We ran r²SCAN on ZnBeS2 [R3m, no. 160] and found that its high-frequency edge of the phonon DOS is 633 cm⁻¹, its ωLO,max at Γ is 633 cm⁻¹, its average phonon frequency is 296 cm⁻¹, its Debye characteristic temperature from the first moment of the phonon spectrum is 568 K, its width of the widest forbidden frequency range between phonon bands is 12 cm⁻¹ and its zero-point energy (ZPE) is 55.0 meV atom⁻¹.
We ran r²SCAN on L10 NiCu [P4/mmm, no. 123] and found that its high-frequency edge of the phonon DOS is 293 cm⁻¹, its average phonon frequency is 193 cm⁻¹, its Debye characteristic temperature from the first moment of the phonon spectrum is 370 K, its width of the widest forbidden frequency range between phonon bands is 0 cm⁻¹, its zero-point energy (ZPE) is 35.9 meV atom⁻¹ and its specific heat capacity at constant volume cV (T = 298 K) is 0.378 kJ/(kg K).
We ran r²SCAN on ordered AlAs0.5P0.5 [I-42d, no. 122] and found that its high-frequency edge of the phonon DOS is 468 cm⁻¹, its ωLO,max at Γ is 468 cm⁻¹, its average phonon frequency is 274 cm⁻¹, its Debye characteristic temperature from the first moment of the phonon spectrum is 525 K, its width of the widest forbidden frequency range between phonon bands is 47 cm⁻¹ and its zero-point energy (ZPE) is 50.9 meV atom⁻¹.
We ran r²SCAN+rVV10 on Sn3Te2S [Immm] (remark: has imaginary modes; may be too low, without LO-TO splitting) and found that its high-frequency edge of the phonon DOS is 186 cm⁻¹.
We ran r²SCAN on antiferroelectric lead magnesium tungstate and found that its high-frequency edge of the phonon DOS is 867 cm⁻¹, its ωLO,max at Γ is 867 cm⁻¹, its average phonon frequency is 305 cm⁻¹, its Debye characteristic temperature from the first moment of the phonon spectrum is 585 K, its width of the widest forbidden frequency range between phonon bands is 64 cm⁻¹ and its zero-point energy (ZPE) is 56.8 meV atom⁻¹.
We ran r²SCAN+rVV10 on cubic rubidium telluride and found that its high-frequency edge of the phonon DOS is 113 cm⁻¹, its ωLO,max at Γ is 113 cm⁻¹, its average phonon frequency is 67 cm⁻¹, its Debye characteristic temperature from the first moment of the phonon spectrum is 128 K, its width of the widest forbidden frequency range between phonon bands is 0 cm⁻¹ and its zero-point energy (ZPE) is 12.5 meV atom⁻¹.
When C10H18MnN2O8 [P21/c, no. 14] is calculated with r²SCAN+rVV10, the high-frequency edge of the phonon DOS is 3310 cm⁻¹, the average phonon frequency is 1121 cm⁻¹, the Debye characteristic temperature from the first moment of the phonon spectrum is 2150 K, the width of the widest forbidden frequency range between phonon bands is 1207 cm⁻¹, the zero-point energy (ZPE) is 208.4 meV atom⁻¹ and the specific heat capacity at constant volume cV (T = 298 K) is 1.15 kJ/(kg K).
When Li2TeO4 (lithium tellurate) [P4122, no. 91] is calculated with r²SCAN, the high-frequency edge of the phonon DOS is 820 cm⁻¹, the ωLO,max at Γ is 820 cm⁻¹, the average phonon frequency is 407 cm⁻¹, the Debye characteristic temperature from the first moment of the phonon spectrum is 781 K, the width of the widest forbidden frequency range between phonon bands is 34 cm⁻¹ and the zero-point energy (ZPE) is 75.7 meV atom⁻¹.
When CdAs2 (cadmium diarsenide) [I4122, no. 98] is calculated with r²SCAN+rVV10, the high-frequency edge of the phonon DOS is 263 cm⁻¹, the average phonon frequency is 144 cm⁻¹, the Debye characteristic temperature from the first moment of the phonon spectrum is 276 K, the width of the widest forbidden frequency range between phonon bands is 9 cm⁻¹, the zero-point energy (ZPE) is 26.7 meV atom⁻¹ and the specific heat capacity at constant volume cV (T = 298 K) is 0.272 kJ/(kg K).
When MoSi2-type Ti2Zn is calculated with r²SCAN, the high-frequency edge of the phonon DOS is 292 cm⁻¹, the average phonon frequency is 187 cm⁻¹, the Debye characteristic temperature from the first moment of the phonon spectrum is 358 K, the width of the widest forbidden frequency range between phonon bands is 0 cm⁻¹, the zero-point energy (ZPE) is 34.7 meV atom⁻¹ and the specific heat capacity at constant volume cV (T = 298 K) is 0.431 kJ/(kg K).
When ordered Sn0.75Ge0.25S [Pm, no. 6] is calculated with r²SCAN+rVV10, the high-frequency edge of the phonon DOS is 313 cm⁻¹, the ωLO,max at Γ is 313 cm⁻¹, the average phonon frequency is 156 cm⁻¹, the Debye characteristic temperature from the first moment of the phonon spectrum is 299 K, the width of the widest forbidden frequency range between phonon bands is 36 cm⁻¹ and the zero-point energy (ZPE) is 29.0 meV atom⁻¹.
We ran r²SCAN on Cu2HgSiSeS3 [Cm, no. 8] and found that its high-frequency edge of the phonon DOS is 511 cm⁻¹, its ωLO,max at Γ is 509 cm⁻¹, its average phonon frequency is 202 cm⁻¹, its Debye characteristic temperature from the first moment of the phonon spectrum is 388 K, its width of the widest forbidden frequency range between phonon bands is 88 cm⁻¹ and its zero-point energy (ZPE) is 37.6 meV atom⁻¹.
When Ti5CuSb2 [I4/mcm, no. 140] is calculated with r²SCAN, the high-frequency edge of the phonon DOS is 343 cm⁻¹, the average phonon frequency is 180 cm⁻¹, the Debye characteristic temperature from the first moment of the phonon spectrum is 346 K, the width of the widest forbidden frequency range between phonon bands is 0 cm⁻¹, the zero-point energy (ZPE) is 33.5 meV atom⁻¹ and the specific heat capacity at constant volume cV (T = 298 K) is 0.341 kJ/(kg K).
We ran r²SCAN on AgCuF6 [P312] and found that its high-frequency edge of the phonon DOS is 551 cm⁻¹, its ωLO,max at Γ is 551 cm⁻¹, its average phonon frequency is 284 cm⁻¹, its Debye characteristic temperature from the first moment of the phonon spectrum is 545 K and its zero-point energy (ZPE) is 52.9 meV atom⁻¹.
We ran r²SCAN+rVV10 on ZnGaSnSb3 [Imm2] (remark: may be too low, without LO-TO splitting) and found that its high-frequency edge of the phonon DOS is 216 cm⁻¹.
When In2Ge2O7 [Fd-3m] is calculated with r²SCAN, the high-frequency edge of the phonon DOS is 845 cm⁻¹, the average phonon frequency is 385 cm⁻¹, the Debye characteristic temperature from the first moment of the phonon spectrum is 738 K, the width of the widest forbidden frequency range between phonon bands is 0 cm⁻¹, the zero-point energy (ZPE) is 71.6 meV atom⁻¹ and the specific heat capacity at constant volume cV (T = 298 K) is 0.415 kJ/(kg K).
When Ba5P9 [Fdd2, no. 43] is calculated with r²SCAN+rVV10, the high-frequency edge of the phonon DOS is 472 cm⁻¹, the average phonon frequency is 181 cm⁻¹, the Debye characteristic temperature from the first moment of the phonon spectrum is 347 K, the width of the widest forbidden frequency range between phonon bands is 121 cm⁻¹, the zero-point energy (ZPE) is 33.7 meV atom⁻¹ and the specific heat capacity at constant volume cV (T = 298 K) is 0.331 kJ/(kg K).
We ran r²SCAN+U on NiCrTeO6 [P-31c, no. 163] (remark: has imaginary modes; may be too low, without LO-TO splitting) and found that its high-frequency edge of the phonon DOS is 718 cm⁻¹.
When kyanite (Al2SiO5) [P-1] is calculated with r²SCAN, the high-frequency edge of the phonon DOS is 1094 cm⁻¹, the ωLO,max at Γ is 1093 cm⁻¹, the average phonon frequency is 529 cm⁻¹, the Debye characteristic temperature from the first moment of the phonon spectrum is 1015 K, the width of the widest forbidden frequency range between phonon bands is 96 cm⁻¹ and the zero-point energy (ZPE) is 98.4 meV atom⁻¹. In experiments on Al2SiO5 (Pnma), the Debye temperature is 900 K (calorimetric, adiabatic calorimetry below about 20 K).
We ran r²SCAN on NiAs-type nickel(II) telluride and found that its high-frequency edge of the phonon DOS is 201 cm⁻¹, its average phonon frequency is 123 cm⁻¹, its Debye characteristic temperature from the first moment of the phonon spectrum is 235 K, its width of the widest forbidden frequency range between phonon bands is 0 cm⁻¹, its zero-point energy (ZPE) is 22.8 meV atom⁻¹ and its specific heat capacity at constant volume cV (T = 298 K) is 0.260 kJ/(kg K).
We ran r²SCAN on scheelite-type BaWO4 [I41/a] and found that its high-frequency edge of the phonon DOS is 942 cm⁻¹, its average phonon frequency is 341 cm⁻¹, its Debye characteristic temperature from the first moment of the phonon spectrum is 653 K, its width of the widest forbidden frequency range between phonon bands is 410 cm⁻¹, its zero-point energy (ZPE) is 63.4 meV atom⁻¹ and its specific heat capacity at constant volume cV (T = 298 K) is 0.300 kJ/(kg K).
When K2ZnSiSe4 [Fddd, no. 70] is calculated with r²SCAN+rVV10, the high-frequency edge of the phonon DOS is 456 cm⁻¹, the ωLO,max at Γ is 456 cm⁻¹, the average phonon frequency is 153 cm⁻¹, the Debye characteristic temperature from the first moment of the phonon spectrum is 293 K, the width of the widest forbidden frequency range between phonon bands is 176 cm⁻¹ and the zero-point energy (ZPE) is 28.4 meV atom⁻¹.
When LaSiO3F [P-62c, no. 190] is calculated with r²SCAN, the high-frequency edge of the phonon DOS is 1145 cm⁻¹, the average phonon frequency is 409 cm⁻¹, the Debye characteristic temperature from the first moment of the phonon spectrum is 784 K, the width of the widest forbidden frequency range between phonon bands is 170 cm⁻¹, the zero-point energy (ZPE) is 76.0 meV atom⁻¹ and the specific heat capacity at constant volume cV (T = 298 K) is 0.462 kJ/(kg K).
We ran r²SCAN on Sr2PdScO6 [P21/c] (remark: may be too low, without LO-TO splitting) and found that its high-frequency edge of the phonon DOS is 739 cm⁻¹.